Simulation summary

Experiment gives ScF3 (Pm-3m) a volume of 16.15 Å³/atom (300 K, diffraction). With MS2, we obtain for cubic scandium(III) fluoride a volume of 16 Å³/atom.
Calculations on monoclinic scandium sesquitelluride(10-1) (C2/m) (top layer Sc₂Te₃, then Sc₂Te₃, from the bulk band edges) with hybrid DFT (HSE06) yield a surface ionization energy of 5.0 eV.
With DFT (r2SCAN), we obtain for ZrNb2CrFe4 (R3m) a density of 7.95 g/cm³, a cohesive energy of 5.09 eV/atom and a states at Fermi level of 0.838 per eV per atom.
With DFT (r2SCAN), we obtain for the Si(001)–Pd₃Sn interface an interface energy of -0.01 J/m².
With r²SCAN+rVV10, we obtain for tetragonal MgCdHfTe₄ (I-4) a formation energy of -0.7 eV/atom.
With MACE-MPA-0 (machine-learned potential), we obtain for Ru2Ir2Co (R3m) (remark: without LO-TO splitting) a highest zone-center phonon of 216 cm-1.
With r²SCAN+U, we obtain for monoclinic WP₄O₁₂ (C2/c) a calculated band gap of 2.3 eV.
Calculations on rhombohedral YZr₃Zn₄ (R-3m) with DFT (r2SCAN) yield a unscreened plasma energy of free electrons of 2.71 eV, a least unscreened plasma energy over polarisations of 2.55 eV, a lowest plasmon of 14.63 eV, a sunlight absorbed by an opaque piece of 46 %, a daylight through a 10 nm film of 23 % and a width of hyperbolic range of 0.00 eV.